First-principles data

formula & symmetry & system & functional & remark & result & observed \\
\hline
K2CuP2O7 & Pnma & - & HSE06 & - & theoretical lowest direct bandgap 4.34 eV & - \\
CsTlGeBr$_2$Cl$_2$ & I4mm & - & HSE06 & - & theoretical lowest direct bandgap 2.16 eV; theoretical band gap including spin-orbit coupling 2.11 eV; theoretical lowest direct bandgap including spin-orbit interaction 2.11 eV & - \\
SrCa$_2$VF$_8$ & P2/m & - & HSE06 & - & theoretical lowest direct bandgap 3.62 eV & - \\
KUH$_2$Br$_8$ & P$\bar{1}$ & - & r2SCAN+rVV10 & - & theoretical lowest direct bandgap 1.64 eV; theoretical band gap including spin-orbit coupling 1.38 eV & - \\
K$_2$PdS & P6$_3$/mmc & - & r²SCAN & - & theoretical lowest direct bandgap 0.80 eV & - \\
CeBiSe$_2$F$_2$ & R$\bar{3}$m & - & r²SCAN & - & theoretical lowest direct bandgap 0.94 eV & - \\
SrSbF$_5$ & Pbcm & - & GW (G₀W₀@r2SCAN) & - & theoretical lowest direct bandgap 8.37 eV; Z factor at the valence band edge 0.82; spectral weight of the quasiparticle peak at the CBM 0.87; theoretical band gap including spin-orbit coupling 8.05 eV; theoretical lowest direct bandgap including spin-orbit interaction 8.32 eV & - \\
KCuPdSe5 & P21/m & - & r²SCAN & - & theoretical lowest direct bandgap 1.23 eV & - \\
monoclinic Nd$_2$Ti$_2$O$_7$ & P2$_1$ & - & HSE06 & 4f levels left out & theoretical lowest direct bandgap 4.63 eV & - \\
C8H7KO2Se & P21/c & - & r2SCAN+rVV10 & - & theoretical lowest direct bandgap 3.05 eV & - \\
β-CdTeO$_3$ & - & r²SCAN-relaxed geometry & CAM-B3LYP & - & theoretical lowest direct bandgap 6.89 eV & - \\
BaBiPuO$_6$ & P$\bar{3}$1c & - & HSE06 & - & theoretical lowest direct bandgap 2.89 eV & - \\
Na$_2$LiVBr$_6$ & R3 & - & HSE06 & - & theoretical lowest direct bandgap 2.62 eV & - \\
Hf$_3$Ni$_3$Sb$_4$ & I$\bar{4}$3d & - & HSE06 & - & theoretical lowest direct bandgap 0.99 eV; D$_{calc}$ 10.84 g cm⁻³; ΔE vs. competing phases 6 meV per atom & - \\
FeCmTeO$_6$ & P$\bar{3}$1c & - & HSE06 & - & theoretical lowest direct bandgap 3.71 eV; theoretical band gap including spin-orbit coupling 3.19 eV & - \\
Ag$_5$GaCl$_8$ & I$\bar{4}$ & - & HSE06 & - & theoretical lowest direct bandgap 3.03 eV; theoretical band gap including spin-orbit coupling 3.00 eV & - \\
Bi2TeS2 & Pnma & - & r2SCAN+rVV10 & - & theoretical lowest direct bandgap 0.82 eV & - \\
beta′-LiNiPO$_4$ & - & - & HSE06 & - & theoretical lowest direct bandgap 5.31 eV & LiNiPO4 (Pnma): optical gap 5.1 eV (powder, main absorption edge in diffuse reflectance) \\
KTl$_4$Cl$_5$ & Immm & - & HSE06 & - & theoretical lowest direct bandgap 3.42 eV; theoretical band gap including spin-orbit coupling 3.15 eV; theoretical lowest direct bandgap including spin-orbit interaction 3.19 eV & - \\
Ac$_2$NbVO$_6$ & R$\bar{3}$ & - & HSE06 & - & theoretical lowest direct bandgap 1.90 eV & - \\
Ag$_3$CuSe$_2$ & I4$_1$32 & - & HSE06 & - & theoretical lowest direct bandgap 0.56 eV; theoretical band gap including spin-orbit coupling 0.56 eV; theoretical lowest direct bandgap including spin-orbit interaction 0.56 eV & - \\
C$_9$H$_4$N$_2$O$_4$Pb & P2$_1$/c & - & r2SCAN+rVV10 & - & theoretical lowest direct bandgap 3.32 eV; theoretical band gap including spin-orbit coupling 3.27 eV & - \\
SnB$_2$O$_3$F$_2$ & P31m & - & r²SCAN & - & theoretical lowest direct bandgap 5.18 eV; theoretical band gap including spin-orbit coupling 4.93 eV & band gap 5.1 eV (powder, UV-vis reflectance) \\
Zn2SiO4 & R-3 & - & HSE06 & - & theoretical lowest direct bandgap 4.83 eV & band gap 5.4 eV (willemite) \\